DFT results

When CsKO (R-3m) is calculated with rev-vdW-DF2, the exfoliation energy is 8.2 meV/Å^2.
We ran PBE on YLuV2O8 (I-4m2) (+3% biaxial strain in the (001) plane) and found that its strain energy per atom is 14.84 meV/atom and its mean biaxial stress (tension positive) is 5.774 GPa.
When Zn6SiO8 (#8) is calculated with a calculation of effective masses (r2SCAN on HSE06's structure, without spin-orbit coupling), the smallest principal effective mass of holes is 0.74 m_0, the largest principal effective mass of holes is 18.45 m_0, the VB1–VB2 splitting at the VBM is 0.51 eV, the minimum energy separation to the next conduction band for states near the CBM is 3.75 eV and the smallest energy separation to the next band among states near the valence band maximum is 0.42 eV.
We ran RPBE on AlB2-type titanium diboride (#191) (-4.5% equibiaxial strain in (0001), other strain components zero) and found that its N(E) within ~0.2 eV of EF is 0.117 states/eV per atom, its Drude plasma energy ħω_p averaged over directions is 3.979 eV, its basal-plane Drude plasma energy ħω_p is 4.014 eV, its Drude ħω_p (c-axis component) is 3.910 eV, its direction-averaged ρλ is 21.49 10⁻¹⁶ Ω m² and its ρλ perpendicular to the c-axis is 20.73 10⁻¹⁶ Ω m².
When RhKF4 (#15) is calculated with HSE06, the calculated electronic band gap is 3.20 eV.
When MoSmO3 (#62) is calculated with r2SCAN+U, the ΔHf is -2.94 eV atom⁻¹.
We ran evGW0 on arsenic trisulfide (As2S3) (#185) and found that its calculated electronic band gap is 2.25 eV. When As2S3 (phase not stated) is measured, the optical gap is 2.5 eV (single crystal, 298 K, approximate one-photon absorption edge).
We ran LDA on AlIn4AsSb4 (#166) and found that its ΔHf is -0.02 eV atom⁻¹.
When NbSiAs (#129) (+2% equibiaxial strain in (001), other strain components zero) is calculated with PBEsol, the calculated electronic band gap is 0.00 eV. In experiments on unstrained NbSiAs (PbFCl type, P4/nmm), the band gap is 0 eV (a metal, no gap).
When TiAg2Cs2Te4 (#132) is calculated with PBE, the ρ is 5.15 g cm⁻³, the E_compound − E_competing phases is -62 meV/atom and the cohesive energy of the solid is 3.13 eV atom⁻¹.
We ran r2SCAN on antiperovskite TlCa3N and found that its G is 37.5 GPa and its Young's modulus is 91 GPa.
When GaPO4 (I-4) is calculated with GW (G0W0 from LDA), the calculated electronic band gap is 7.95 eV. Experiment gives GaPO4 (P3121) a band gap of 7.1 eV.
We ran DD-RSH-CAM with spin-orbit coupling on ZrSeS (P3m1) and found that its calculated electronic band gap is 0.96 eV. Experiment gives ZrSeS (alloy, P-3m1) a band gap of 1.32 eV (optical absorption).
When a (110) film of Nb (about 12 Å thick, with V for the outermost Nb) is calculated with PBE, the mean nearest-neighbor separation is 2.645 Å, the thickness between the outermost atoms is 8.731 Å and the distance from a substituted site to the nearest host atom in the film is 2.590 Å.
We ran r2SCAN+rVV10 on Mo6Rb5As3S3 (#187) (non-spin-polarized) and found that its volume is 24.9 Å^3/atom.
We ran r2SCAN+rVV10 on Pb2Ru(CN)6 (P-3) (remark: without LO-TO splitting) and found that its maximum zone-center phonon frequency (no LO-TO splitting) is 2179 cm⁻¹.
When Si5C3Ge2 (#44) (+3% (001) biaxial strain) is calculated with r2SCAN, the volume is 14.4 Å^3/atom.
We ran r2SCAN on chalcopyrite copper aluminum disulfide (#122) and found that its high-frequency dielectric constant ε∞ is 6.00, its min. optical phonon freq. (Γ point) is 82 cm⁻¹ and its max. Gamma-point phonon frequency (incl. LO/TO splitting) is 492 cm⁻¹.
When PtCa2Ge3 (#191) is calculated with r2SCAN, the minimum plasma energy over polarizations is 2.99 eV, the solar absorption efficiency of a flat surface is 52 %, the quasi-static Q_LSPR (−ε1/ε2) at 250 nm is 0.12, the 250 nm reflectivity is 38 %, the visible light transmission (VLT) at 10 nm film thickness is 25 % and the ΔR between polarizations at 250 nm is 17 points.
When silver bifluoride (AgHF2) (#166) is calculated with PBEsol, the softest optical mode frequency at q = 0 (negative if unstable) is 108.1 cm⁻¹, the average electronic part of the relative permittivity is 2.477 and the zero-frequency electronic refractive index (directional average) is 1.574.
We ran r2SCAN+U on NiHAsO4·H2O (Cmc21) and found that its magnetization M is 0.00 μB per atom.
When silver (Ag) (-3% equibiaxial strain in (001), other strain components zero) is calculated with r2SCAN, the calculated electronic band gap is 0.00 eV. In the lab, unstrained Ag (Fm-3m) shows a band gap of 0 eV (a metal, no gap).
When PbPt2Sb (#187) is calculated with r2SCAN, the solar absorption efficiency of a flat surface is 31 %, the quasi-static Q_LSPR (−ε1/ε2) at 633 nm is 0.92, the 633 nm reflectivity is 73 % and the visible light transmission (VLT) at 10 nm film thickness is 25 %.
When RhPtAl2 (P4/mmm) is calculated with PBE, the softest optical mode frequency at q = 0 (negative if unstable) is 95.58 cm⁻¹.